* monoclinic PaCl3F2 (C2/m, #12): r2SCAN+rVV10 ΔEf -2.86 eV atom⁻¹
* antiperovskite Sc3SnC: r²SCAN ΔEf -0.90 eV atom⁻¹
* chalcopyrite magnesium germanium diphosphide: r²SCAN ΔEf -0.40 eV atom⁻¹
* rhombohedral CoCr3S6 (R-3, #148): r²SCAN ΔEf -0.87 eV atom⁻¹
* orthorhombic CsYHgSe3 (Cmcm, #63): r²SCAN ΔEf -1.46 eV atom⁻¹
* monoclinic Co4O5 (C2/m, #12): r2SCAN+U ΔEf -1.07 eV atom⁻¹
* monoclinic gallium monotelluride: MACE-MPA-0+D3(BJ) (machine-learned potential) ΔEf -0.32 eV atom⁻¹ [expt.: formation enthalpy -78.8 kJ/mol (298 K, calorimetry)]
* trigonal CrV3AsSe3 (P3m1, #156): r²SCAN ΔEf -0.86 eV atom⁻¹
* tetragonal Ti2Fe (I4/mcm, #140): PBEsol ΔEf -0.22 eV atom⁻¹
* monoclinic ordered Cs0.5Rb0.5CuSe (P2_1/m, #11): r2SCAN+rVV10 ΔEf -0.81 eV atom⁻¹
* monoclinic LaTh2O4N (Cm, #8): r²SCAN ΔEf -3.46 eV atom⁻¹
* monoclinic HgW2Te4 (Pm, #6): vdW-DF3-opt2 ΔEf -0.03 eV atom⁻¹
* alpha-diiron trioxide (R-3c, #167): PBE ΔEf -1.28 eV atom⁻¹ [expt.: formation enthalpy -822.54 kJ/mol (hematite, 298 K)]
* hexagonal BaB2C6 (P6/mmm, #191): r²SCAN ΔEf -0.25 eV atom⁻¹
* Pd2Ag5Cd (I4/mmm): PBE ΔEf -0.13 eV atom⁻¹
* ZrO2 (P-62m): PBE ΔEf -3.27 eV atom⁻¹ [expt.: ZrO2 (phase not stated): formation enthalpy -1100.6 kJ/mol (298 K)]
* α-lanthanum metaborate: r²SCAN ΔEf -2.98 eV atom⁻¹
* rhombohedral PbSnS2 (R-3m, #166): r²SCAN ΔEf -0.53 eV atom⁻¹
* orthorhombic Ti2PtNiSi2 (Pmn2_1, #31): r2SCAN+rVV10 (remark: doubtful: it includes the strain energy of another functional's geometry) ΔEf -0.98 eV atom⁻¹
* wolframite-type scandium orthotantalate: PBEsol ΔEf -3.26 eV atom⁻¹
* orthorhombic SrZn2OS2 (Imm2, #44): HSE06 ΔEf -1.62 eV atom⁻¹
* Co2FeSi (Fm-3m): r²SCAN ΔEf -0.42 eV atom⁻¹ [expt.: formation enthalpy -154 kJ/mol (powder, 298 K, high-temperature direct synthesis calorimetry)]
* rhombohedral MgCd2WO6 (R3, #146): r2SCANh ΔEf -2.03 eV atom⁻¹
* WMo2Ru (Fm-3m): PBE ΔEf 0.19 eV atom⁻¹
* rhombohedral DyBS3 (R-3, #148): r2SCAN+rVV10 ΔEf -1.29 eV atom⁻¹
* orthorhombic Li2Nb3Si4 (Amm2, #38): PBEsol ΔEf -0.41 eV atom⁻¹
* hexagonal SrIr (P6_3/mmc, #194): r²SCAN ΔEf -0.36 eV atom⁻¹
* hexagonal GdFe3B2 (P6/mmm, #191): r²SCAN ΔEf -0.20 eV atom⁻¹
* orthorhombic CoBeP (Pnma, #62): PBE ΔEf -0.39 eV atom⁻¹
* tetragonal ordered Cd0.5Zn0.5Cl2 (I-4, #82): r2SCAN+rVV10 ΔEf -1.37 eV atom⁻¹
* orthorhombic BaSrPb (Pnma, #62): HSE06 ΔEf -0.69 eV atom⁻¹
* trigonal Hf6Hg4C5 (P-3m1, #164): r²SCAN ΔEf -0.76 eV atom⁻¹